Calculated properties

FeNi2Ga in P4/mmm, tetragonal, at 7.5 GPa
functional: PBEsol
mean atomic volume: 10.9 Å³ per atom

In3Al2P2Sb3 in R3m, rhombohedral, biaxial ε_∥ = -3%, (0001) plane
functional: PBEsol0
mean atomic volume: 26.9 Å³ per atom

MgZn3Se2Te2 in P3m1, trigonal, at 6 GPa
functional: r²SCAN
mean atomic volume: 24.3 Å³ per atom

Sr3MgAs6O18I2 in P3, trigonal
functional: r2SCAN+rVV10
mean atomic volume: 15.0 Å³ per atom

Al4Co5 in I4/mmm, tetragonal
functional: HSE06
mean atomic volume: 12.5 Å³ per atom

GaZr4Se4S4 in F-43m
functional: r²SCAN
mean atomic volume: 23.9 Å³ per atom

RhPd9Pt2 in P4/mmm, tetragonal
functional: r²SCAN
mean atomic volume: 14.9 Å³ per atom

BiPS4 in Ibca
functional: r2SCAN+rVV10
mean atomic volume: 23.9 Å³ per atom
experiment: volume 24.13 Å³/atom (diffraction)

CrAsP in C2/m, monoclinic
functional: r²SCAN
mean atomic volume: 14.6 Å³ per atom

Sc2Pd5Ag in Pbam
functional: r²SCAN
mean atomic volume: 15.9 Å³ per atom

HgZn4STe4 in R3m, +1% uniaxial strain along [1-100]
functional: PBEsol+D3(BJ)
mean atomic volume: 26.2 Å³ per atom

AgAl2S4 in P-42m, tetragonal, biaxial ε_∥ = +0.5%, (001) plane
functional: optB88-vdW
mean atomic volume: 22.5 Å³ per atom